{"formula": "orthorhombic KSi3P3", "sg": "#36", "case": "spin polarization neglected", "xc": "r2SCAN+rVV10", "crystal density [g/cm³]": 2.18, "cohesive energy E_c [eV atom⁻¹]": 4.07}
{"formula": "wurtzite magnesium selenide", "sg": "#186", "case": "biaxially strained by -1% in the (0001) plane", "xc": "PBE0@PBE", "computed direct band gap [eV]": 4.355, "expt.": "unstrained MgSe (zinc blende, F-43m): band gap = 4.05 eV (300 K)"}
{"formula": "cubic Al4ZnMgO8", "sg": "#216", "xc": "PBEsol", "formation energy from the elements [eV atom⁻¹]": -2.9}
{"formula": "trigonal BiLi2Se2Br", "sg": "#164", "xc": "r2SCAN, at 300 K with vibrations", "vibrationally corrected r²SCAN volume at room temperature [Å3/atom]": 24.37}
{"formula": "monoclinic tetraphosphorus pentasulfide", "sg": "#11", "case": "gap: HSE06, wavelength: 589, thickness: 500", "xc": "r2SCAN+D4 with independent particles and HSE06's gap, at 589 nm", "n at 589 nm (for ħω < direct E_g)": 2.60, "birefringence at 589 nm (if below the direct band gap)": 0.264}
{"formula": "monoclinic rubidium dititanate", "sg": "#12", "xc": "r2SCAN+rVV10", "modulus of rigidity (G) [GPa]": 35.2, "elastic modulus (E) [GPa]": 90.4}
{"formula": "monoclinic FeCuRbF7", "sg": "#5", "xc": "r2SCAN+U", "formation energy from the elements [eV atom⁻¹]": -2.4}
{"formula": "TlCuS", "sg": "P4/nmm", "xc": "r2SCAN+rVV10", "computed bandgap energy [eV]": 0.3}
{"formula": "monoclinic ScBiTe3", "sg": "#12", "xc": "r2SCAN+rVV10", "remark": "without LO-TO splitting", "maximum zone-center phonon frequency (no LO-TO splitting) [cm⁻¹]": 225}
{"formula": "GaAs, doped with 10^16.2 cm⁻³ Be, grown at 900 °C with anion share 0.6", "xc": "r2SCAN", "remark": "in holes, at the solubility limit", "base-10 logarithm of the doping limit per cm³": 20.77}
{"formula": "AgAuIn2Te4", "sg": "Pbam", "xc": "r2SCAN+rVV10", "net magnetic moment μ [μ_B/atom]": 0.0}
{"formula": "trigonal VNbCP", "sg": "#164", "xc": "r²SCAN", "crystal density [g/cm³]": 6.27, "decomposition energy ΔE_d (compound minus competing phases) [meV atom⁻¹]": 58, "cohesive energy E_c [eV atom⁻¹]": 6.32, "total density of states (TDOS) at E_F [per eV per atom]": 0.38}
{"formula": "KSc(CO3)2", "sg": "R-3", "xc": "r2SCAN+rVV10", "crystal density [g/cm³]": 2.72, "cohesive energy E_c [eV atom⁻¹]": 6.07}
{"formula": "monoclinic Mo3WCs8O16", "sg": "#6", "xc": "HSE06", "cell volume per atom [Å3/atom]": 24}
{"formula": "triclinic WTa3O6", "sg": "#2", "xc": "r²SCAN", "crystal density [g/cm³]": 10.43, "cohesive energy E_c [eV atom⁻¹]": 7.26, "total density of states (TDOS) at E_F [per eV per atom]": 0.072}
{"formula": "tetragonal TiSnSr2O6", "sg": "#123", "xc": "BLYP", "computed bandgap energy [eV]": 2.3}
{"formula": "zinc blende gallium antimonide", "xc": "PBEsol", "elastic tensor component C11 [GPa]": 78.46, "elastic tensor component C12 [GPa]": 36.15, "expt.": "C11 = 88.3 GPa (300 K), C12 = 40.3 GPa (cubic)"}
{"formula": "hexagonal Ni3Mn2Si", "sg": "#194", "xc": "r²SCAN", "maximum local moment m_max [μB]": 3.88, "J_s [T]": 0.00, "magnitude of the spin polarisation P at the Fermi energy [%]": 0.0, "ferromagnetic stabilization energy relative to the lowest competing magnetic order [meV per magnetic atom]": -23.9}
{"formula": "tetragonal ThTe5", "sg": "#129", "xc": "r2SCAN+rVV10", "net magnetic moment μ [μ_B/atom]": 0.0}
{"formula": "cubic InPdAu", "sg": "#216", "xc": "PBEsol", "lowest optical-branch frequency at the BZ center (negative for an imaginary mode) [cm⁻¹]": 113.7}
{"formula": "tetragonal ordered Zr0.75Ti0.25O2", "sg": "#121", "case": "biaxially strained by +1.5% in the (001) plane", "xc": "PBEsol", "remark": "doubtful", "directionally averaged hole effective mass (harmonic mean) [m_0]": 1.727}
{"formula": "hexagonal lithium antimonide", "xc": "PBE+D3(BJ)", "directionally averaged hole effective mass (harmonic mean) [m_0]": 0.428}
{"formula": "tetragonal Au2BaS2", "sg": "#139", "xc": "r2SCAN+rVV10", "remark": "doubtful: it includes the strain energy of another functional's geometry", "formation energy from the elements [eV atom⁻¹]": -0.8}
{"formula": "hexagonal ordered Sn0.5Ge0.5", "sg": "#194", "case": "(10-10) facet, 7.1 Å thick layer", "xc": "r²SCAN", "remark": "doubtful", "mean density of states in a window of roughly ±0.2 eV centred on E_F [states/eV per atom]": 0.452}